Computed values

Q: What does r2SCAN give for Y₃Au₂Al₇ (#166)?
A: The convex hull distance ΔE_hull is 20 meV/atom, the cohesive energy per atom is 4.34 eV/atom, the electronic DOS g(EF) is 0.35 per eV per atom, the Sommerfeld constant without mass enhancement is 10.0 mJ/(mol K²), the ρ is 6.10 g/cm³ and the E_form (SOC) is -0.656 eV/atom.

Task: estimate the r2SCAN result for ZrZn₅ (#65).
Answer: convex hull distance ΔE_hull 61 meV/atom, cohesive energy per atom 2.37 eV/atom, electronic DOS g(EF) 0.34 per eV per atom, Sommerfeld constant without mass enhancement 4.86 mJ/(mol K²) and ρ 7.40 g/cm³

Task: estimate the r2SCAN result for YPtP (P63/mmc).
Answer: convex hull distance ΔE_hull 0.0 meV/atom, cohesive energy per atom 5.91 eV/atom, electronic DOS g(EF) 0.32 per eV per atom, Sommerfeld constant without mass enhancement 2.25 mJ/(mol K²), ρ 9.19 g/cm³ and E_form (SOC) -1.505 eV/atom

Q: What does r2SCAN give for LaPd₂Sb₂ (#129)?
A: The convex hull distance ΔE_hull is 0.0 meV/atom, the cohesive energy per atom is 4.40 eV/atom, the electronic DOS g(EF) is 0.35 per eV per atom, the Sommerfeld constant without mass enhancement is 4.05 mJ/(mol K²), the ρ is 8.61 g/cm³ and the E_form (SOC) is -0.950 eV/atom.
Measurements on it find a Sommerfeld coefficient of 6.9 mJ/(mol K²) (from the heat capacity).